* Ba₃Pd₂Ga₉ (#71): r2SCAN reflectivity at 450 nm 54 %, reflectivity at 550 nm 57 %, reflectivity at 633 nm 59 %, reflectivity at 650 nm 59 %
* AgIn (#187): r2SCAN cell volume per atom 20.6 Å³/atom
* CsLiAuSb (#160): r2SCAN+rVV10 solar absorptance αs (opaque) 66 %, light transmittance τv of a 10 nm layer 41 %, width of the hyperbolic region 0.00 eV, ⟨ε2^inter⟩ (800–2500 nm) 6.7
* ordered Ba₀.₂₅Ca₀.₇₅Se (#123): r2SCAN lowest Γ-point phonon frequency excluding acoustic modes (imaginary reported as negative) 47.95 cm⁻¹, average ε∞ 5.009, isotropically averaged refractive index n(λ → ∞) 2.238, birefringence (ne − no) -0.001
* AgPd3AuSn (P1): PBEsol B0 163 GPa
* Ni2InSbO6 (R3), at 300 K: r2SCAN+U ω at 50% κph accumulation (100 nm grains) 90 cm⁻¹, ω at 90% κph accumulation (100 nm grains) 188 cm⁻¹
* Mg3Al2Si3O12 (Ia-3d): r2SCAN+D3 cell volume per atom 9.3 Å³/atom [measured: volume = 9.40 Å³/atom (298 K, diffraction)]
* HfAgZn (#129): r2SCAN width of the hyperbolic region 0.00 eV, ⟨ε2^inter⟩ (800–2500 nm) 35
* Ba₂ZnCoO₂Te₂ (#156): r2SCAN+rVV10 EFG Vzz (Zn) -7.57 ×10²¹ V/m², Zn quadrupolar asymmetry parameter ηQ 0.00, absolute value of eQV_zz/h at the zinc nucleus 22.3 MHz, Zn NQR frequency ν_NQR (highest line) 6.70 MHz, EFG Vzz (Co) 3.75 ×10²¹ V/m², Co quadrupolar asymmetry parameter ηQ 0.23
* Cs₄HgGa₁₂Sb₆P₄ (#121): AMSET without the carriers' screening of phonons (r2SCAN's bands fitted to HSE06's, with spin-orbit coupling) fraction of electron scattering due to polar phonons in the pure crystal at 900 K 89 %, best-to-worst-axis S²σ ratio at 900 K from AMSET, at the electron concentration that maximizes the best-axis S²σ 1.2, (S²σ)_max along the best-performing axis (n-type, T = 900 K, AMSET) 44.4 μW/(cm K²), σ (AMSET, ne = 10¹⁹ cm⁻³, T = 900 K) 71 S/cm, μn from AMSET at 900 K and 10¹⁹ electrons/cm³ 44 cm2/V·s
* NiIr3Sb8 (P2/m): r2SCAN Sb 5p orbital occupancy per atom 3.2, DOS-weighted average of E − EF over occupied Sb 5p states -3.27 eV
* K2GeSe3 (P-1), interstitial K: r2SCAN+rVV10 with HSE06 band edges unpaired electron count at charge +1 0.00, unpaired electron count at charge 0 1
* MgSn(BO3)2 (R-3), Si on B's site: DD-RSH-CAM charge-state transition level (+1/0) referenced to the VBM 6.03 eV, donor ionization energy (+1/0) 1.82 eV, acceptor ionization energy (0/−1) 6.76 eV, charge-state transition level (0/−1) under the CBM 1.10 eV
* Pd₂IrO₆ (#58): r2SCAN C44 105 GPa, C55 75.2 GPa, C66 183 GPa
* BiV₄O₈(AsO₄)₃ (#81): r2SCAN+rVV10 G-modulus 29 GPa, Young's modulus E 73 GPa
* NiRu₂Pt₈ (#12): r2SCAN site-projected magnetic moment of Ni 1.09 μB, site-projected magnetic moment of Ru 0.71 μB
* TiCoPd (C2/m): r2SCAN (remark: metallic, and in good metals electrons carry most of the heat) K/μ 2.67, longitudinal acoustic velocity 5.47 km s⁻¹, transverse speed of sound 2.73 km s⁻¹, mean sound velocity vm 3.06 km s⁻¹, Debye temperature 379 K, minimum phonon thermal conductivity 1.1 W m⁻¹ K⁻¹
* Cs₃Ce₃ThSe₈ (#166): r2SCAN+rVV10 EFG Vzz (Cs) -10.9 ×10²¹ V/m², Cs quadrupolar asymmetry parameter ηQ 0.47, absolute value of eQV_zz/h at the cesium nucleus 0.901 MHz, Cs NQR frequency ν_NQR (highest line) 0.189 MHz, EFG Vzz (Th) 12.5 ×10²¹ V/m², Th quadrupolar asymmetry parameter ηQ 0.00
* AlP₃N₃HBr₄Cl₆ (#2): r2SCAN+rVV10 effective mass of electrons 27.00 mₑ
* Y₆AlTe₃Se₂ (#12): r2SCAN+rVV10 ε″ (interband, 3 eV) 4.8, ε″ (interband, 5 eV) 7.8
* MnFe8 (I4/mmm): r2SCAN G-modulus 59 GPa
* Hf₂Ni₆Pt (#12): r2SCAN free-carrier plasma frequency 3.45 eV, rms Fermi velocity ⟨v_F²⟩^(1/2) 2.86 ×10⁵ m/s, ρ0λ product 12.8 ×10⁻¹⁶ Ω m², minimum plasma energy ħω_p 3.22 eV, largest principal value of ωp 3.72 eV, product of bulk resistivity and mean free path (ρ0λ) along the optimal axis 10.7 ×10⁻¹⁶ Ω m²
* orthorhombic BWO (#29), Sn_Bi defect, under growth conditions most conducive to the defect, on the 4a site at (0.02, 0.08, 0): r2SCAN with HSE06 band edges defect formation energy of the +1 charge state for EF at the valence band edge -1.08 eV, defect formation energy of the 0 charge state for EF at the valence band edge 1.43 eV, defect formation energy of the -1 charge state for EF at the valence band edge 3.65 eV
* Sc₂BC₂ (#139): r2SCAN (remark: metallic, and in good metals electrons carry most of the heat) electronic contribution to the thermal conductivity at room temperature (Wiedemann–Franz law) 36 W m⁻¹ K⁻¹, K/μ 1.90, longitudinal acoustic velocity 8.48 km s⁻¹, transverse speed of sound 4.71 km s⁻¹, mean sound velocity vm 5.25 km s⁻¹, Debye temperature 686 K, minimum phonon thermal conductivity 1.9 W m⁻¹ K⁻¹
* Mo₄InB₂P (#187): PBEsol B0 204 GPa
* a-Ge₁₃Sb₁₄Te₇₃: r2SCAN+rVV10 (remark: a learned potential made the glass) ρ 5.730 g/cc, elastic modulus 22.980 GPa, mean number of nearest neighbours 2.610, mean bond length 2.821 Å, ΔE_form 0.049 eV/atom
* MgThO₃ (#62): r2SCAN mass density 8.21 g/cc, ΔE vs. competing phases 127 meV per atom, energy of cohesion 6.81 eV/atom
* YP₅O₁₄ (yttrium ultraphosphate) (#15), Cl_O defect, Wyckoff position 8f (0.08, 0.07, 0.09): HSE06 charge-state transition level (+1/−1) referenced to the VBM 4.16 eV, charge-state transition level (+1/−1) under the CBM 3.33 eV
* BaCa₂Ge₃O₉ (#2), temperature: 300: r2SCAN lattice thermal conductivity along [001] at room temperature obtained by solving the BTE with r2SCAN force constants 2.50 W m⁻¹ K⁻¹
* Ca₆Sn₂NSe (#225): r2SCAN+rVV10 g(EF) 0.58 per eV per atom
* HgO (P3221): PBEsol cell volume per atom 16.5 Å³/atom [measured: HgO (Imm2): volume = 16.13 Å³/atom (diffraction)]
* Hf₃Te₂ (#139), uniaxially strained by +4.5% along [100]: r2SCAN+D3(BJ) lowest Γ-point phonon frequency excluding acoustic modes (imaginary reported as negative) 57.52 cm⁻¹